Q: What does HSEsol give for CsCl-type TlBr in Pm-3m?
A: The lattice constant a is 3.932 Å.
In experiments on it, a = 3.97 Å (cubic).

Task: estimate the r2SCAN+rVV10 result for CoI3 in C2/m.
Answer: lattice constant a 6.653 Å, b-axis length 11.51 Å, c-axis lattice parameter 6.810 Å, density 5.870 g cm⁻³, average distance from each atom to its closest neighbor 2.591 Å and β angle of the conventional unit cell 107.5 °

Task: estimate the PBEsol result for SrVCoP2 in No. 119.
Answer: lattice constant a 3.793 Å, c-axis lattice parameter 11.79 Å, density 5.080 g cm⁻³, average distance from each atom to its closest neighbor 2.456 Å and shortest interatomic distance 2.278 Å

Task: estimate the r2SCAN result for the Zn(Ag) defect in Ag2CdGeSe2Te2 in No. 5 (1 out of 8).
Answer: lattice constant a 13.66 Å, b-axis length 6.176 Å, c-axis lattice parameter 6.147 Å, avg. dopant–NN distance (4 neighbors) 2.579 Å and volumetric strain based on volume per atom 0.047 %

Q: What does r2SCAN give for CaRhAs in P213 (at 4 GPa)?
A: The lattice constant a is 6.280 Å, the density is 5.845 g cm⁻³, the average distance from each atom to its closest neighbor is 2.555 Å, the distance from calcium to the closest atom in its first coordination shell is 3.037 Å, the longest Ca–neighbour distance in the first coordination sphere is 3.851 Å and the relative volume change is -4.066 %.

Task: estimate the r2SCAN result for the Ir(Co) defect (site 2 of 2) in Co4NiSi10 in No. 139 (dopant: Ir, 25%).
Answer: lattice constant a 3.777 Å, c-axis lattice parameter 27.48 Å, avg. dopant–NN distance (8 neighbors) 2.458 Å and volumetric strain based on volume per atom 3.990 %

Q: What does r2SCAN give for HfTi2GeO8 in No. 12?
A: The lattice constant a is 9.149 Å, the b-axis length is 6.040 Å, the c-axis lattice parameter is 4.619 Å, the density is 6.178 g cm⁻³, the average distance from each atom to its closest neighbor is 1.930 Å and the β angle of the conventional unit cell is 90.45 °.

Q: What does PBEsol give for MnNi6Zn in No. 187?
A: The lattice constant a is 4.976 Å and the c-axis lattice parameter is 4.045 Å.

Task: estimate the r2SCAN result for Zr2FePtSb2 in No. 122.
Answer: lattice constant a 6.256 Å and c-axis lattice parameter 12.38 Å

Task: estimate the rVV10 result for monoclinic ZrO2 in No. 14.
Answer: lattice constant a 5.208 Å, b-axis length 5.270 Å, c-axis lattice parameter 5.396 Å and lattice angle β 99.33 °
In experiments on it, a = 5.148, b = 5.203, c = 5.316 Å (on the paper's own axes).

Q: What does HSE06 give for InGa3PSb2As in Pmm2 (-3% uniaxial strain along [001])?
A: The lattice constant a is 4.266 Å, the b-axis length is 8.488 Å, the c-axis lattice parameter is 5.795 Å, the density is 5.329 g cm⁻³, the average distance from each atom to its closest neighbor is 2.507 Å and the distance from phosphorus to the closest atom in its first coordination shell is 2.424 Å.

Q: What does r2SCAN give for HfZr2CN2 in No. 44?
A: The lattice constant a is 3.257 Å, the b-axis length is 4.599 Å, the c-axis lattice parameter is 9.800 Å, the density is 9.071 g cm⁻³ and the average distance from each atom to its closest neighbor is 2.288 Å.